Calculated properties

Compound & Symmetry & Case & Functional & Volume [Å³ per atom] & measured \\
\hline
NiTi & P-3 & +2% biaxial strain in the (0001) plane & GGA-PBEsol & 13.3 & unstrained NiTi (P-3): volume 13.66 Å³/atom (diffraction) \\